{"compound": "Sn3Ge2", "space_group": "Imm2, no. 44", "method": "DFT (r2SCAN)", "remark": "without LO-TO splitting", "highest zone-center phonon [cm-1]": 234}
{"compound": "SrPtCu4", "space_group": "P-6m2", "method": "GAM", "volume [Å³/atom]": 18}
{"compound": "Ni3Tl2S2", "space_group": "R-3m, no. 166", "method": "DFT (r2SCAN)", "wavelength (dip in reflectance) [nm]": 540, "reflectance (dip in reflectance) [%]": 42}
{"compound": "K2CuVSe4", "space_group": "Fddd, no. 70", "method": "r²SCAN + SOC", "remark": "The undoped crystal's own electrons and holes change the coefficient by 10 μV/K or more up to 10¹⁸ per cm³ at 900 K, and the second set's often at heavier doping and lower temperature too. Those values hang on the gap, and on giving electrons and holes the same relaxation time. r2SCAN usually makes a gap too narrow", "undoped Seebeck coefficient (a, 600 K) [μV/K]": 440, "undoped Seebeck coefficient (a, 900 K) [μV/K]": 381, "undoped Seebeck coefficient (c, 900 K) [μV/K]": -116}
{"compound": "TlInSe", "space_group": "C2/m", "system": "+1% biaxial strain in the (001) plane", "method": "DFT (r2SCAN)", "volume [Å³/atom]": 31}
{"compound": "Co3GaGe2", "space_group": "P6/mmm", "method": "DFT (r2SCAN)", "shear modulus [GPa]": 90.0, "Young's modulus [GPa]": 224, "Poisson ratio": 0.24, "density [g/cm³]": 7.90, "hydrostatic bulk modulus [GPa]": 146, "universal anisotropy index": 0.13}
{"compound": "CoPt2Zn", "space_group": "P4/mmm, no. 123", "method": "DFT (r2SCAN)", "magnetisation [T]": 0.53}
{"compound": "Cu3PSe4", "space_group": "P-43m", "method": "DFT (r2SCAN)", "lattice constant a [Å]": 5.473, "density [g/cm³]": 5.443, "mean distance to the nearest neighbour [Å]": 2.347, "shortest distance from Cu to its first shell of neighbours [Å]": 2.386, "longest distance from Cu to its first shell of neighbours [Å]": 2.386}
{"compound": "NbPt6Ga", "space_group": "P4/mmm, no. 123", "method": "DFT (LDA)", "density of states within about 0.2 eV of the Fermi level [states/eV per atom]": 0.324}
{"compound": "La0.75Sc0.25VO4", "space_group": "I41/amd, no. 141", "system": "disordered solid solution", "method": "hybrid DFT (HSE06)", "theoretical band gap [eV]": 4.4}
{"compound": "WTiMoS6", "space_group": "P3m1", "method": "HSE06+D3(BJ)", "theoretical band gap [eV]": 0.0}
{"compound": "YMnC2", "space_group": "P63/mmc, no. 194", "method": "r²SCAN + SOC", "orbital moments (spins along c, Y) [μB]": 0.000, "orbital moments (spins along a, Y) [μB]": -0.002}
{"compound": "Fr2PbS3", "space_group": "C2/m, no. 12", "method": "r²SCAN+rVV10", "energy above hull [meV/atom]": 43, "density [g/cm³]": 5.45, "formation energy with spin-orbit coupling [eV/atom]": -0.882}
{"compound": "Cu2SiSe3", "space_group": "Cc, no. 9", "system": "free holes", "method": "r²SCAN + SOC", "remark": "The undoped crystal's own electrons and holes change the coefficient by 10 μV/K or more up to 10¹⁸ per cm³ at 600 K and up to 10¹⁹ at 900 K, and the second set's often at heavier doping and lower temperature too. Those values, of which some even have their sign reversed, hang on the gap, and on giving electrons and holes the same relaxation time. r2SCAN usually makes a gap too narrow. HSE06 gives these bands a gap of 1.37 eV", "Seebeck coefficient at 900 K (doping 1e+18 per cm³) [μV/K]": -17, "Seebeck coefficient at 900 K (doping 1e+19 per cm³) [μV/K]": 492, "Seebeck coefficient at 900 K (doping 1e+20 per cm³) [μV/K]": 336, "Seebeck coefficient at 900 K (doping 1e+21 per cm³) [μV/K]": 157}
{"compound": "BaGdO2", "space_group": "R-3m, no. 166", "method": "DFT (PBEsol)", "lowest optical phonon at the zone centre (negative if imaginary) [cm⁻¹]": 92.64}
{"compound": "SrPt(SO4)2", "space_group": "C2/m, no. 12", "method": "DFT (r2SCAN)", "electron effective mass [m_e]": 2.60}
{"compound": "titanium dodecaberyllide", "space_group": "I4/mmm, no. 139", "method": "optB86b-vdW", "formation energy [eV/atom]": -0.1}
{"compound": "Y2PdCu3Ga4", "space_group": "P-4m2, no. 115", "method": "HSE12s", "volume [Å³/atom]": 18}
{"compound": "Hf4AsSnN2", "space_group": "P-6m2, no. 187", "method": "DFT (PBEsol)", "elastic constant C33 [GPa]": 306.9, "elastic constant C44 [GPa]": 124.9, "Poisson's ratio (Hill average)": 0.268, "longitudinal speed of sound in a polycrystal [km/s]": 4.943, "transverse speed of sound in a polycrystal [km/s]": 2.781, "elastic Debye temperature [K]": 368.4}
{"compound": "TiNi6Cu", "space_group": "P4/mmm, no. 123", "method": "DFT (r2SCAN)", "states at the Fermi level per eV per atom of its element (Ti 3d)": 0.39, "states at the Fermi level per eV per atom of its element (Ni 3d)": 0.82, "states at the Fermi level per eV per atom of its element (Cu 3d)": 0.32}
{"compound": "Nb6PtIn", "space_group": "Pm-3", "method": "DFT (r2SCAN)", "formation energy [eV/atom]": -0.2}
{"compound": "alpha-VIr", "space_group": "Cmmm, no. 65", "system": "-1% strain applied along the [100] axis", "method": "DFT (r2SCAN)", "lowest optical phonon at the zone centre (negative if imaginary) [cm⁻¹]": 121.4}
{"compound": "lanthanum lutetium oxide", "space_group": "P2/c, no. 13", "method": "HISS", "electron effective mass [m_e]": 1.37}
{"compound": "cupromolybdite (Cu3Mo2O9)", "system": "(001) face", "method": "DFT (r2SCAN)", "surface energy [J/m2]": 0.4}
{"compound": "Nb2Si3C5", "space_group": "I-4m2, no. 119", "system": "(001) biaxial strain, ε = -2.4%", "method": "TM", "density of states within about 0.2 eV of the Fermi level [states/eV per atom]": 0.266}
{"compound": "MgCdTe2", "space_group": "I-42d, no. 122", "system": "vacant tellurium site, in the growth limit that most favours this defect", "method": "r²SCAN+rVV10 with HSE06 band edges", "remark": "further charges may be stable", "formation energy with Fermi level in mid gap [eV]": 2.15}
{"compound": "Ti4Ir", "space_group": "I4/m", "method": "DFT (r2SCAN)", "theoretical band gap [eV]": 0.0}
{"compound": "BiMg2O2(AsO4)", "space_group": "Cmcm, no. 63", "method": "GW (G0W0@r²SCAN)", "theoretical least direct gap [eV]": 5.81, "quasiparticle weight at valence top": 0.79, "quasiparticle weight at conduction bottom": 0.84, "theoretical band gap with spin-orbit coupling [eV]": 5.41, "theoretical least direct gap with spin-orbit coupling [eV]": 5.41}
{"compound": "AgRhF5", "space_group": "C2/c", "system": "neutral F vacancy (site 2 of 3), 28-atom cell, from the pure elements", "method": "BLYP", "remark": "doubtful: it includes the strain energy of another functional's geometry", "formation energy [eV]": 2.5}
{"compound": "barium fluorozirconate", "space_group": "Fm-3m, no. 225", "system": "(110) biaxial strain, ε = -0.75%", "method": "DFT (r2SCAN)", "volume [Å³/atom]": 24, "expt.": "unstrained BaZrF6 (Cmme): volume = 15.02 Å³/atom (293 K, diffraction)"}
{"compound": "Ba7Fe5Ge2O20", "space_group": "R-3m, no. 166", "method": "r²SCAN+U", "states at the Fermi level [per eV per atom]": 0.062}
{"compound": "half-Heusler LuNiBi", "system": "electron carriers", "method": "r²SCAN + SOC", "remark": "The undoped crystal's own electrons and holes change the coefficient by 10 μV/K or more up to 10¹⁹ per cm³ at 300 K, up to 10²⁰ at 600 K and up to 10²⁰ at 900 K, and the second set's often at heavier doping and lower temperature too. Those values hang on the gap, and on giving electrons and holes the same relaxation time. HSE06 gives these bands a gap of 0.09 eV", "Seebeck coefficient at 600 K (doping 1e+18 per cm³) [μV/K]": -13, "Seebeck coefficient at 600 K (doping 1e+19 per cm³) [μV/K]": -64, "Seebeck coefficient at 600 K (doping 1e+20 per cm³) [μV/K]": -239, "Seebeck coefficient at 600 K (doping 1e+21 per cm³) [μV/K]": -105}